## CuHf2Sb3 (space group P-4m2, #115)
r2SCAN results
lowest zone-center optical phonon frequency (negative if imaginary): 62.20 cm⁻¹
average linear CTE at 300 K: 11.92 ppm/°C
average Grüneisen parameter at 300 K: 1.909
Cp (300 K): 150.48 J/(mol K)
third-law entropy at 298.15 K: 248.22 J/(mol K)

## Ba2AuBi (space group Fm-3m, #225)
PET-OMAD-S (machine-learned potential) results
lowest zone-center optical phonon frequency (negative if imaginary): 31.04 cm⁻¹
average linear CTE at 300 K: 25.53 ppm/°C
average Grüneisen parameter at 300 K: 2.109
Cp (300 K): 103.80 J/(mol K)
third-law entropy at 298.15 K: 239.12 J/(mol K)

## GaAsO4 (space group C222_1, #20)
PET-OMAD-S (machine-learned potential) results
lowest zone-center optical phonon frequency (negative if imaginary): 61.96 cm⁻¹
average linear CTE at 300 K: 9.096 ppm/°C
average Grüneisen parameter at 300 K: 0.233
Cp (300 K): 108.48 J/(mol K)
third-law entropy at 298.15 K: 127.62 J/(mol K)
experiment: GaAsO4 (P3121): heat capacity 118.26 J/(mol K) (298 K)

## ScNiAs (space group F-43m, #216)
PBEsol results
lowest zone-center optical phonon frequency (negative if imaginary): 216.4 cm⁻¹
relative permittivity εr (electronic contribution, averaged over directions): 17.44
average linear CTE at 300 K: 9.996 ppm/°C
average Grüneisen parameter at 300 K: 1.624
Cp (300 K): 69.75 J/(mol K)
third-law entropy at 298.15 K: 82.89 J/(mol K)

## CuInSTe (space group I2_12_12_1, #24)
PET-OMAD-S (machine-learned potential) results
lowest zone-center optical phonon frequency (negative if imaginary): 51.80 cm⁻¹
average linear CTE at 300 K: 7.512 ppm/°C
average Grüneisen parameter at 300 K: 0.830
Cp (300 K): 95.12 J/(mol K)
third-law entropy at 298.15 K: 157.60 J/(mol K)

## MgSO4 (space group Pmn2_1, #31)
PBEsol results
lowest zone-center optical phonon frequency (negative if imaginary): 160.8 cm⁻¹
average linear CTE at 300 K: 11.44 ppm/°C
average Grüneisen parameter at 300 K: 1.075
Cp (300 K): 97.98 J/(mol K)
third-law entropy at 298.15 K: 91.26 J/(mol K)
experiment: MgSO4 (Cmcm): linear thermal expansion coefficient 12.5 10⁻⁶/K (300 K, neutron powder diffraction); MgSO4 (orthorhombic): standard entropy 91.6 J/(mol K) (298 K); MgSO4 (phase not stated): heat capacity 23.06 cal/(mol K) (298 K)

## cubic CdF2
PET-OMAD-S (machine-learned potential) results
lowest zone-center optical phonon frequency (negative if imaginary): 217.8 cm⁻¹
average linear CTE at 300 K: 18.91 ppm/°C
average Grüneisen parameter at 300 K: 2.107
Cp (300 K): 69.96 J/(mol K)
third-law entropy at 298.15 K: 85.62 J/(mol K)
experiment: linear thermal expansion coefficient 22 10⁻⁶/K (fluorite, single crystal, 295 K), Grüneisen parameter 2.45, heat capacity 66.9 J/(mol K) (298.15 K), standard entropy 77 J/(mol K) (298 K)

## BiInO3 (space group R3c, #161)
r2SCAN results
lowest zone-center optical phonon frequency (negative if imaginary): 80.53 cm⁻¹
average linear CTE at 300 K: 6.397 ppm/°C
average Grüneisen parameter at 300 K: 0.728
Cp (300 K): 104.95 J/(mol K)
third-law entropy at 298.15 K: 126.50 J/(mol K)